According to r2SCAN with HSE06 band edges, O vacancy in BaSr2MgSi2O8 in P-3m1 (site 6i at 0.18 0.82 0.68) (remark: further charges may be stable) has an emission width at 300 K (electron capture at charge +1) of 0.79 eV.
According to r2SCAN+rVV10, P63/mmc BN(0001) on R3m GeTe(11-20) has a work of separation of 0.29 J/m², a shortest distance across of 3.57 Å and an interface dipole of -0.25 eV.
At the r²SCAN level, NbPd2Pt in I4/mmm shows an absorption of a small sphere in water (400 to 700 nm) of 5.9 μm²/μm³ and an absorption of a small sphere in water (700 to 1350 nm) of 3.4 μm²/μm³.
At the r2SCAN+rVV10 with HSE06 band edges level, a Sb self-interstitial in Al2SbAs in P-4m2 (in the growth that favours it most) shows a formation energy with Fermi level at valence band top (charge +3) of 2.35 eV, a formation energy with Fermi level at valence band top (charge +2) of 2.58 eV and a formation energy with Fermi level at valence band top (charge 0) of 3.40 eV.
At the r²SCAN level, the (011) CsHSi2O5 surface in Pnma (a half-occupied layer of H termination above O) shows an outer atoms move out from slab middle (H) of 0.22 Å.
At the r²SCAN level, NaAlSe2O8 in C2/m shows a lowest optical phonon at the zone centre (negative if imaginary) of 86.34 cm⁻¹, a mean electronic relative permittivity of 2.727 and a long-wavelength refractive index (mean over directions) of 1.651.
According to HSE06 with spin–orbit coupling, SrAgScSe3 in P2_1/m has a undoped conductivity over relaxation time (900 K) of 0.00093 ×10¹⁸ per Ω m s.
According to r²SCAN, Pt2Au2ZrO5 in P-3m1 (remark: the magnetic order is undecided) has a largest atomic moment of 0.35 μB, a magnetisation of 0.01 T, a size of the spin polarisation at Fermi level of 26 % and a lead of parallel spins over the best other order of 0.0 meV per magnetic atom.
According to r²SCAN, the (01-18) Hf2ZrB4N surface in R-3m has a work function of 3.8 eV.
At the r²SCAN level, Mg3NbIr4 in P4/mmm shows a shear modulus of 98.8 GPa, a Young's modulus of 252 GPa, a Poisson ratio of 0.28, a density of 12.9 g/cm³, a hydrostatic bulk modulus of 188 GPa and a universal anisotropy index of 0.16.
According to PBEsol, delta-AuSn in P63/mmc has a density of states within about 0.4 eV of the Fermi level of 0.334 states/eV per atom.
At the r²SCAN level, Y2NiGa in P2_1/m shows an interband ε2 (0.5 eV) of 56, an interband ε2 (0.75 eV) of 55, an interband ε2 (1 eV) of 41, an interband ε2 (1.25 eV) of 29, an interband ε2 (1.5 eV) of 20 and an interband ε2 (2 eV) of 14.
At the r²SCAN level, Te substituting for Sb in a sheet of SbSeO (1 in 10) (remark: doubtful: it includes the strain energy of another functional's geometry) shows a substitution energy of 1.7 eV.
At the r²SCAN level, Li2La3AmSb2O12 in P1 shows a distance to the next valence band of its spin of 0.04 eV and a distance to the valence top of the other spin of 1.74 eV.
At the r²SCAN level, Sr12Ag5In in Immm shows a field gradient Vzz (In) of -6.56 ×10²¹ V/m², a field gradient's asymmetry (In) of 0.71, a quadrupole coupling size (In) of 122 MHz and a highest NQR line (In) of 19.6 MHz.
At the r²SCAN level, NaSr2LaSe4 in P2/m shows a calculated band gap of 1.9 eV.
According to HSE06, Mn3CdO4 in Pmmm (remark: not the ground state) has a magnetic moment of 1.9 μB per atom.
According to r²SCAN, colquiriite LiCaAlF6 has an electron effective mass of 0.60 electron masses.
At the r²SCAN level, MgZn4Se5 in P3m1 shows a bulk modulus of 61 GPa.
According to r²SCAN, BaAg2Si2 in I4/mmm (+2% biaxial strain in the (110) plane, other dimensions held) has a lowest optical phonon at the zone centre (negative if imaginary) of 58.24 cm⁻¹.
At the r2SCAN+U level, Cu3Mn5Cl16 in Cm shows a volume of 22 Å³ per atom.
At the r2SCAN+U shifted to the HSE06 gap level, Cs3Li2CeBr8 in P-3m1 shows a refractive index at 589 nm (across c) of 1.63 and a refractive index at 589 nm (along c) of 1.65.
According to r²SCAN, TiCuSi in Pnma has an interband ε2 (0.5 eV) of 53, an interband ε2 (0.75 eV) of 29, an interband ε2 (1 eV) of 25, an interband ε2 (1.25 eV) of 27, an interband ε2 (1.5 eV) of 26 and an interband ε2 (2 eV) of 18.
According to r²SCAN, CaLa2Si2S2 in R-3m (spin-orbit: if heavy) has a phonon-limited resistivity at 300 K along the best direction of 22.96 μΩ cm, a ratio of the highest to the lowest resistivity by direction of 555.81, a phonon-limited resistivity at 77 K by Ziman's formula in r2SCAN, with any correction for spin-orbit coupling of 3.98 μΩ cm, a rise of the phonon-limited resistivity with temperature at 300 K in r2SCAN, with any correction for spin-orbit coupling of 0.400 % per K, a Drude lifetime of the electrons at 300 K in r2SCAN, with any correction for spin-orbit coupling of 10.6 fs and a plasma energy in r2SCAN, with any correction for spin-orbit coupling of 3.66 eV.
At the r2SCAN with spin–orbit coupling level, C19H14FN3O3 in P-1 shows a r2SCAN gap with the coupling of 2.69 eV.
According to r²SCAN, Mg5PdAl in P4/mmm has an elastic constant (C11) of 103 GPa, an elastic constant (C12) of 20.6 GPa, an elastic constant (C13) of 44.1 GPa, an elastic constant (C33) of 75.0 GPa, an elastic constant (C44) of 44.8 GPa and an elastic constant (C66) of 30.5 GPa.
According to r²SCAN, NiCu2Ga8 in C2/m has a states at the Fermi level per eV per atom of its element (Ni 3d) of 0.42, a states at the Fermi level per eV per atom of its element (Cu 3d) of 0.11, a states at the Fermi level per eV per atom of its element (Ga 4s) of 0.11 and a states at the Fermi level per eV per atom of its element (Ga 4p) of 0.25.
At the r2SCAN+U, scaled to measurement level, Mg4ZnO5 in C2/c shows an energy of Mn²⁺'s emission from r2SCAN+U of 1.68 eV.
At the r2SCAN+rVV10 level, LiTl2USe4 in P2/m shows a field gradient Vzz (Li) of 0.012 ×10²¹ V/m², a field gradient's asymmetry (Li) of 0.97, a quadrupole coupling size (Li) of 0.011 MHz and a highest NQR line (Li) of 0.006 MHz.
At the r²SCAN level, Ba2AgIn2 in C2/m shows an absorption of a small sphere in water (400 to 700 nm) of 17 μm²/μm³ and an absorption of a small sphere in water (700 to 1350 nm) of 5.2 μm²/μm³.
At the r²SCAN level, VRhIr4 in Cmmm shows an elastic constant (C44) of 254 GPa, an elastic constant (C55) of 262 GPa and an elastic constant (C66) of 253 GPa.
According to revPBE+D3, CoGa3 in P42/mnm has a formation energy of -0.3 eV per atom. Experiment gives CoGa3 (P42/mnm) a formation enthalpy of -117.6 kJ/mol (powder, 298 K, direct synthesis calorimetry).